Simulation summary

LDA predicts that half-Heusler LiInSi has a V/N of 19.2 Å3/atom.
r2SCAN+U+rVV10 gives Be2CrF6 in P2_1/c, #14 a V/N of 12.3 Å3/atom.
PBE+D4 predicts that InN ((0001) in-plane biaxial strain of +3%) has a V/N of 16.5 Å3/atom. Experimentally, unstrained InN (P63mc) has a volume of 15.39 Å³/atom (diffraction).
r²SCAN predicts that ZnCSe3 in R-3c, #167 has a V/N of 20.5 Å3/atom.
r²SCAN gives Ba2LuTaO6 in Fm-3m a V/N of 14.7 Å3/atom.
CHGNet 0.3.0 (machine-learned potential) predicts that GaAl2N3 in I4/mmm, #139 has a V/N of 8.9 Å3/atom.
PBEsol predicts that L12 ScAl3 in Pm-3m, #221 (under an applied pressure of 5 GPa) has a V/N of 16.1 Å3/atom.
r²SCAN gives CuC4N3 in R-3c a V/N of 11.3 Å3/atom.